Simulation summary

Within PBEsol, MnCoGe in I4mm is found to have a lattice parameter a of 2.807 Å, a unit-cell edge length c of 8.839 Å, a mass density of 8.893 g/cm3 and an average distance from each atom to its closest neighbor of 2.436 Å.

Within r2SCAN, FrTl2NbS4 in I-42m (uniaxially strained by -1.6% along [110]) is found to have a lattice parameter a of 7.780 Å, a unit-cell edge length c of 8.621 Å, a mass density of 5.432 g/cm3, an average distance from each atom to its closest neighbor of 2.656 Å, a d_min(Tl–first shell) of 3.123 Å and a longest Tl–neighbour distance in the first coordination sphere of 3.160 Å.

Within r2SCAN, Fe substituting for Cu in chalcopyrite CuInSe2 in I-42d (25% Fe) is found to have a lattice parameter a of 5.827 Å, a unit-cell edge length c of 11.70 Å, an average nearest-neighbor distance at the 4-coordinate dopant site of 2.440 Å and a relative change in mean atomic volume of 1.118 %.

Fe7Mo6 in R-3m was studied in PBEsol (remark: doubtful), where its lattice parameter a equals 4.684 Å, its unit-cell edge length c equals 25.49 Å, its mass density equals 9.941 g/cm3 and its average distance from each atom to its closest neighbor equals 2.445 Å. When it is measured, a = 4.755, c = 25.716 Å (D8_5).

Within r2SCAN, TlPF6 in R-3 (remark: doubtful: two programs disagree under PBEsol) is found to have a lattice parameter a of 7.329 Å.

ScAuO2 in R-3m (+2% (0001) biaxial strain) was studied in r2SCAN, where its lattice parameter a equals 3.310 Å, its unit-cell edge length c equals 18.07 Å, its mass density equals 7.956 g/cm3, its average distance from each atom to its closest neighbor equals 2.066 Å, its d_min(Au–first shell) equals 2.040 Å and its longest Au–neighbour distance in the first coordination sphere equals 2.040 Å.

B substituting for C (next to 2 Al) in Y5Al3C4 in P4/mbm (12.5% B) was studied in r2SCAN, where its lattice parameter a equals 10.92 Å, its unit-cell edge length c equals 3.565 Å, its average nearest-neighbor distance at the 2-coordinate dopant site equals 2.099 Å and its relative change in mean atomic volume equals 1.727 %.

CrRhNi2 in F222 was studied in r2SCAN (remark: doubtful), where its lattice parameter a equals 5.108 Å, its cell length b equals 5.110 Å, its unit-cell edge length c equals 7.316 Å, its mass density equals 9.471 g/cm3, its average distance from each atom to its closest neighbor equals 2.554 Å and its d_min(Cr–first shell) equals 2.554 Å.

Co2NbGe2 in I4/mmm was studied in r2SCAN, where its lattice parameter a equals 3.679 Å, its unit-cell edge length c equals 10.11 Å, its mass density equals 8.638 g/cm3 and its average distance from each atom to its closest neighbor equals 2.387 Å.

spinel manganese thiochromite in Fd-3m was studied in r2SCANh, where its lattice parameter a equals 10.142 Å. Measurements on it find a = 10.07 Å (spinel).

MgRuPdIn in F-43m (-1.6% (111) biaxial strain) was studied in r2SCAN, where its lattice parameter a equals 6.301 Å, its mass density equals 9.206 g/cm3, its average distance from each atom to its closest neighbor equals 2.710 Å, its d_min(In–first shell) equals 2.715 Å, its longest In–neighbour distance in the first coordination sphere equals 2.770 Å and its strain component in the direction normal to (111) equals 1.085 %.

2H-BaNiO3 in P63/mmc was studied in HSE06, where its lattice parameter a equals 5.645 Å, its unit-cell edge length c equals 4.775 Å, its mass density equals 6.150 g/cm3 and its average distance from each atom to its closest neighbor equals 2.050 Å. Measurements on it find a = 5.64, c = 4.81 Å (2H hexagonal perovskite, powder, 300 K, XRD).